{"compound": "Au1 La1 Pd1 Sn1", "space_group": "P-6m2, no. 187", "method": "r²SCAN", "remark": "metallic, and in good metals electrons carry most of the heat", "Pugh's ductility index (B/G)": 3.25, "speed of longitudinal sound waves [km s⁻¹]": 3.44, "transverse sound velocity [km s⁻¹]": 1.61, "mean acoustic wave velocity [km s⁻¹]": 1.81, "Debye temperature θD [K]": 189, "amorphous limit of the lattice thermal conductivity [W/m-K]": 0.46}
{"compound": "Al1 Nb1 Ni1", "space_group": "I4mm, no. 107", "method": "r²SCAN", "magnitude of the Ni quadrupole coupling constant [MHz]": 6.65, "highest ν_NQR(Ni) [MHz]": 3.32, "electric field gradient Vzz at Al [×10²¹ V/m²]": -0.80, "aluminum electric field gradient (EFG) asymmetry parameter": 0.00, "magnitude of the Al quadrupole coupling constant [MHz]": 2.83, "highest ν_NQR(Al) [MHz]": 0.849}
{"compound": "Cl8 Li1 Mn2 Rb3", "space_group": "P-3m1, no. 164", "method": "r2SCAN+U+rVV10", "magnitude of the Mn quadrupole coupling constant [MHz]": 29.2, "highest ν_NQR(Mn) [MHz]": 8.77}
{"compound": "zinc blende beryllium polonide", "space_group": "F-43m, no. 216", "method": "DD-r2SCANH with spin-orbit coupling", "theoretical bandgap [eV]": 1.67}
{"compound": "C12H13NO6", "space_group": "P-1", "method": "r2SCAN+rVV10 shifted to the HSE06 gap", "direct absorption onset at α = 1 μm⁻¹ [eV]": 3.74, "theoretical excess of the optical onset over the energy gap [eV]": 0.06, "direct absorption onset at α = 10 μm⁻¹ [eV]": 3.88, "coefficient of direct absorption for 589 nm light [per μm]": 0.00, "η_max of an ideal 0.5 μm thick solar cell (direct transitions only) [%]": 0.4}
{"compound": "S1 Se2", "space_group": "P1, no. 1", "method": "r2SCAN + spin-orbit coupling", "remark": "The undoped crystal's own electrons and holes change the coefficient by 10 μV/K or more up to 10¹⁸ per cm³ at 900 K, and the second set's often at heavier doping and lower temperature too. Those values hang on the gap, and on giving electrons and holes the same relaxation time. r2SCAN usually makes a gap too narrow. HSE06 gives these bands a gap of 1.95 eV", "electrical conductivity per relaxation time σ/τ of the undoped material at 900 K [×10¹⁸ per Ω m s]": 0.0033}
{"compound": "Na2NbI6", "space_group": "P321", "method": "r2SCAN+rVV10", "ΔHf [eV atom⁻¹]": -0.92}
{"compound": "Mg2Pd8Ag", "space_group": "C2/m", "method": "r²SCAN", "ħω_p (intraband, unscreened) [eV]": 3.88, "lowest principal unscreened plasma frequency [eV]": 3.66, "LSPR quality factor −ε′/ε″ (λ = 633 nm)": 0.44, "solar energy absorption of an opaque layer [%]": 35, "T_vis of a 10 nm film [%]": 26, "width of the hyperbolic region [eV]": 0.00}
{"compound": "N3 P2 Sr8", "space_group": "C2/m, no. 12", "method": "r2SCAN+rVV10", "4d-projected local density of states at the Fermi level per eV per strontium atom": 0.080, "3p-projected local density of states at the Fermi level per eV per phosphorus atom": 0.11, "2p-projected local density of states at the Fermi level per eV per nitrogen atom": 0.024}
{"compound": "orthorhombic MgGeN2(100)/orthorhombic Ca2GeO4(100) interface", "method": "r2SCAN+rVV10", "interface separation energy [J m-2]": 1.78, "shortest nearest-neighbour distance across the interface [Å]": 1.97, "interfacial dipole [eV]": 2.65}
{"compound": "C14H8N6S2", "space_group": "P-1", "method": "r2SCAN+rVV10", "mean atoms-in-molecules (AIM) basin volume for C [Å^3]": 9.5, "mean atoms-in-molecules (AIM) basin volume for H [Å^3]": 6.5, "mean atoms-in-molecules (AIM) basin volume for N [Å^3]": 15.8, "mean atoms-in-molecules (AIM) basin volume for S [Å^3]": 19.9}
{"compound": "SCBO (SrCu2(BO3)2)", "space_group": "I4/mcm, no. 140", "method": "r2SCAN+U", "average volume per atom [Å³/atom]": 12.3, "expt.": "volume 12.25 Å³/atom (diffraction)"}